When RbKTeO4 [Ama2] is calculated with r2SCAN, the volume is 20.9 Å³ per atom.
When L10 AuCu [P4/mmm] (-0.8% uniaxial strain along [110]) is calculated with PET-MAD-S 1.6 (machine-learned potential), the volume is 14.6 Å³ per atom. Experiment gives unstrained AuCu (P4/mmm) a volume of 14.39 Å³/atom (diffraction).
We ran HSE06 on W2Nb2CN [P3m1] and found that its volume is 13.0 Å³ per atom.
When cubic Li2CuSb [F-43m, cubic] is calculated with rev-vdW-DF2, the volume is 16.1 Å³ per atom.
We ran r2SCAN+D3(BJ) on monoclinic C7H10O5 [P21, monoclinic] (at 6 GPa) and found that its volume is 7.0 Å³ per atom. In the lab, C7H10O5 (P21) at ambient pressure shows a volume of 9.03 Å³/atom (100 K, diffraction).
We ran BEEF-vdW on cubic MgHfNi4 [F-43m, cubic] and found that its volume is 13.5 Å³ per atom.
We ran r2SCAN+rVV10 on CsCaBr3 [I4/mcm] and found that its volume is 36.0 Å³ per atom.
We ran LDA on tetragonal B2PSb [I-42d, tetragonal] and found that its volume is 14.0 Å³ per atom.